According to Boltzmann equation in PET-MAD, on a structure that the potential relaxed and DFT didn't, SrHf₂Ti₂NbCo₅Sb₆ (P3m1) (temperature: 300) has an off-diagonal share of the lattice thermal conductivity at room temperature in an MLIP-based BTE calculation of 3.20 %, a relative weight of the four-phonon channel in the scattering of phonons that carry heat, from MLIP-based Boltzmann transport at room temperature of 3.7 %, a MLIP-BTE mean free path Λ50 at 50% thermal conductivity accumulation at room temperature of 35.9 nm, a 300 K lattice thermal conductivity (LTC) along a from the Peierls–Boltzmann equation using a machine-learned potential of 7.15 W/(m·K), a κL along b at room temperature (BTE, MLIP) of 7.15 W/(m·K) and a c-axis lattice thermal conductivity at room temperature from the Boltzmann transport equation with a machine-learned potential of 3.62 W/(m·K).
At the PBEsol level, BeCd2ZnSe4 (R3m) (on the lattice of BeCd2ZnS4) shows a calculated E_gap of 1.16 eV.
According to r2SCAN, La₆AuN (R-3) has a DOS at the Fermi level (SOC included) of 0.74 per eV per atom.
At the r2SCAN level, Mg₂Zn₃Ga₈ (C2/m) shows a Zn 3d partial density of states at the Fermi level per eV per Zn atom of 0.010, a Ga 4s partial density of states at the Fermi level per eV per Ga atom of 0.055 and a Ga 4p partial density of states at the Fermi level per eV per Ga atom of 0.27.
At the r2SCAN level, Sr2Ni15Zn2 (R-3m) shows an avg. Bader vol. (Sr) of 15.9 Å3, an avg. Bader vol. (Ni) of 12.9 Å3 and an avg. Bader vol. (Zn) of 11.6 Å3.
According to r2SCAN, Cu₂ZnSiSeSTe₂ (Cm) has a lowest q = 0 optical phonon frequency ν_opt (minus sign if imaginary) of 59.49 cm^-1.
According to N12-SX, PbSnSSe (C2/m) has a calculated lowest direct bandgap of 0.409 eV.
At the r2SCAN level, Ag₆Zn₂Ga (C2/c) shows a Ga 4p orbital occupancy per atom of 2.7 and an occupied Ga 4p band centre relative to EF of -3.44 eV.
At the r2SCAN level, CaPd₂Ag₃ (P6/mmm) shows an average partial charge on calcium by Bader partitioning of 1.46 e, an average partial charge on palladium by Bader partitioning of -0.51 e and an average partial charge on silver by Bader partitioning of -0.15 e.
According to r2SCAN, PbCuP₂O₇ (P2₁/c) (temperature: 600 K) has a wavenumber below which vibrational modes carry 50% of the heat current of 40 cm^-1 and a wavenumber below which vibrational modes carry 90% of the heat current of 333 cm^-1.
At the PBEsol level, Ni₃Ge (P6₃/mmc) (under uniaxial strain of -2.4% in the [1-100] direction) shows a lowest q = 0 optical phonon frequency ν_opt (minus sign if imaginary) of 56.10 cm^-1.
According to r2SCAN, Mg₈Mn (I4/mmm) has an atomic volume of 21.6 Å³ per atom.
According to r2SCAN+rVV10, K₄Ce₃PuSe₈ (R-3m) has a convex hull distance ΔE_hull of 1 meV atom⁻¹, a cohesive energy of the solid of 4.61 eV per atom, a mass per unit volume of 4.89 g/cm^3 and a ΔHf (incl. SOC) of -1.972 eV per atom.
According to r2SCAN, LaGaOS₂ (Pca2₁) has a Raman shift Δν̃ of the most intense peak of 225 cm^-1, a percentage contribution of the strongest mode to the total integrated Raman intensity of 38, a scattering efficiency per unit path length and solid angle of the strongest Raman peak of 750 ×10⁻⁹ per cm per sr, a differential Raman cross section per unit volume summed over all lines of 2000 ×10⁻⁹ per cm per sr and a mean optical dielectric constant of 5.41.
According to r2SCAN+rVV10 with HSE06 band edges, a Zr dopant on a Tb site in Rb₂TbScTe₄ (P2/m) (at the defect's most favorable μ limit) has a formation energy with the Fermi level at midgap of -0.09 eV.
At the r2SCAN+U level, Ba₂La₂CoTe₂O₁₂ (R-3) (temperature: 300 K) shows a κL ∥ a (within one 100 nm grain) of 2.0 W/(m·K), a phonon thermal conductivity in the b direction inside one 100 nm grain of 2.0 W/(m·K) and a c-axis κph within one 100 nm crystallite of 1.6 W/(m·K).
According to r2SCAN+rVV10, MgHf₄S₈ (F-43m) has an enthalpy of formation of -1.76 eV per atom.
According to r2SCAN+rVV10, hexagonal ZnO (11-20) deposited on tetragonal HfO₂ (100), lattice match 2 has an interfacial work of separation of 1.47 J/m2, a shortest interatomic distance across the interface of 1.84 Å and an interface dipole of 0.954 eV.
At the r2SCAN level, AgSb2As (P4mm) shows an avg. Bader vol. (Ag) of 21.2 Å3, an avg. Bader vol. (Sb) of 26.1 Å3 and an avg. Bader vol. (As) of 23.9 Å3.
At the PET-OMAD-S (machine-learned potential) level, Ag3In (I4/mmm) (-1.6% uniaxial strain along [001]) shows an atomic volume of 17.7 Å³ per atom. Experiment gives unstrained Ag3In (Pm-3m) a volume of 17.79 Å³/atom (diffraction).
According to rVV10, CaPb₂I₆ (C2/m) has a lowest q = 0 optical phonon frequency ν_opt (minus sign if imaginary) of 16.10 cm^-1.
At the r2SCAN+rVV10 level, Y₆Te₃SeS₂ (C2/m) shows an energy width ΔE of the hyperbolic window of 0.55 eV and a mean interband ε″ (800–2500 nm) of 22.
According to r2SCAN+rVV10, a-Sb₂₃Ge₁₄Se₆₃ (remark: a learned potential made the glass; its conductivities tend to be high) has a Cahill–Pohl κ_min at room temperature of 0.25 W/(m·K), a high-temperature amorphous limit of thermal conductivity (Cahill–Pohl) of 0.26 W/(m·K), a longitudinal acoustic velocity of 2.16 km/s and a transverse elastic wave velocity of 1.17 km/s.
According to r2SCAN+rVV10, a-Si₀.₇Y₀.₃O₁.₀₀₃N₀.₅₆₄ (remark: a learned potential made the glass) has a mass density ρm of 3.584 g/cm^3, an elastic modulus (E) of 120.927 GPa, a mean cationic coordination number ⟨CN⟩ of 4.714, an average bond length of 1.956 Å and a formation energy relative to the pure elements of -2.508 eV per atom.
According to HSE06, Rh2Cu3 (I4/mmm) (at 16 GPa) has a calculated E_gap of 0.00 eV.
According to r2SCAN, LaZnPO (P4/nmm) (at 300 K) has a median mean free path of heat carriers of 30 nm, a median speed of heat-carrying phonons of 2.4 km/s and a median relaxation time of heat-carrying phonons of 13 ps.
At the r2SCAN level, Ba₄Te₃O (Pm-3m) (remark: doubtful: the cell and its end members may not have kept one structure) shows a ΔE_mix vs. Fm-3m BaO and Fm-3m BaTe of 337.1 meV atom⁻¹.
According to HSE06, Li2PbThTe4 (P2/m) has a calculated direct gap Eg^dir of 1.57 eV, a calculated band gap with SOC of 1.18 eV and a calculated smallest direct gap including spin–orbit coupling (SOC) of 1.46 eV.
According to r2SCAN+rVV10, the (1-10) SrP₁₅ surface (P-1) (terminated by a half-occupied layer of Sr over P) has a work function of 2.73 eV.
At the r2SCAN level, MgSn(AsO₄)₂ (C2/m) shows a maximum phonon frequency of 1004 cm^-1, a maximum longitudinal phonon frequency at the Gamma point of 1004 cm^-1, an average phonon wavenumber of 419 cm^-1, a ΘD from the first moment of the phonon DOS of 803 K, a largest gap in the phonon spectrum of 127 cm^-1 and a zero-point vibrational energy of 77.9 meV atom⁻¹.
At the PBEsol level, CdInPSe (R3m) shows a K0 of 59 GPa.
At the r2SCAN level, Pu5Ga3 (I4/mcm) shows a μ0M of 1.71 T and a P(EF) of 52 %.